First-principles data

Within r2SCAN+rVV10, KB$_{2}$F$_{7}$ in C2 is found to have an average volume per atom of 14.5 Å³ per atom. Within r2SCAN, from the optical spectrum, Mg$_{3}$Pd$_{3}$GeSb$_{2}$ in P3m1 is found to have a Drude plasma frequency of 5.81 eV. BPS$_{4}$ in I222 ((001) in-plane biaxial strain of +1.2%) was studied in CHGNet 0.3.0+D3(BJ) (machine-learned potential) (remark: doubtful: it relaxed to a cell whose proportions differ from the given one's by over 8%), where its wavenumber of the lowest-lying optical phonon at the Brillouin zone centre (negative if imaginary) equals -74.10 1/cm. Ba$_{2}$ZnN$_{2}$ in I4/mmm was studied in PET-OMat-S (machine-learned potential), where its average volume per atom equals 23.2 Å³ per atom. Experiment gives it a volume of 22.51 Å³/atom (diffraction). Within DFT-LDA, Au$_{2}$HgSiTe$_{4}$ in I-42m is found to have an average volume per atom of 29.3 Å³ per atom. La$_{3}$Sn in Pm-3m was studied in GGA-PBE, where its magnetic moment per atom equals 0.00 μB per atom. silver manganese fluoride (AgMnF3) in Pnma was studied in a study of an altermagnet's splitting in HSE06 (with r2SCAN's k-mesh correction) (remark: from a coarse k-mesh), where its mean AM spin splitting at the HSE06 level equals 0.003 eV. Within HSEsol, Ag$_{3}$AuBr$_{6}$ in P2/m is found to have an enthalpy of formation of -0.30 eV per atom. LaScO$_{3}$ in P-6m2 was studied in PET-OMAD-S (machine-learned potential), where its shear modulus (VRH average) equals 37.43 GPa, its Hill-averaged Young's modulus equals 102.1 GPa, its elastic modulus C$_{11}$ equals 160.6 GPa, its elastic modulus C$_{12}$ equals 112.0 GPa, its elastic modulus C$_{13}$ equals 64.24 GPa and its elastic modulus C$_{33}$ equals 347.4 GPa. D03 NdMg$_{3}$ was studied in r²SCAN, where its average volume per atom equals 25.4 Å³ per atom. As measured, NdMg3 (Fm-3m) has a volume of 25.23 Å³/atom (diffraction). rock-salt CoO in Fm-3m (double counting: following, kelvin: 600) was studied in PBEsol+DMFT at 600 K, where its minimum of the magnetic-ion character at the VBM and at the CBM (DMFT, 0 if gapless or if the gap is set by a wide band) equals 0.0 %. Within GGA-PBEsol, AuCu3-type ScGa$_{3}$ ((111) in-plane biaxial strain of -1.5%) is found to have a wavenumber of the lowest-lying optical phonon at the Brillouin zone centre (negative if imaginary) of 131.5 1/cm, a 300 K lattice-scattering resistivity in the basal plane of 11.83 uOhm cm, a c-axis electron-phonon resistivity at 300 K of 11.27 uOhm cm and an electron mean free path (EMFP) at 300 K of 9.045 nm. Al2PAs in F-43m (on the lattice of Ga2PAs) was studied in PBE0@PBE, where its computed direct gap E$_{g}$,dir equals 2.714 eV. Within GGA-PBEsol, rock-salt BaS in Fm-3m (+2.4% biaxial strain in the (001) plane, other dimensions held) is found to have a wavenumber of the lowest-lying optical phonon at the Brillouin zone centre (negative if imaginary) of 118.6 1/cm. Within r²SCAN, HfIrZn in Cmcm is found to have an average volume per atom of 16.7 Å³ per atom. Within r2SCAN+rVV10, Tl$_{2}$I$_{4}$O$_{3}$ in Cm (without spin polarization) is found to have a ρ of 6.15 g/cc and a cohesive energy E$_{c}$ of 2.58 eV per atom.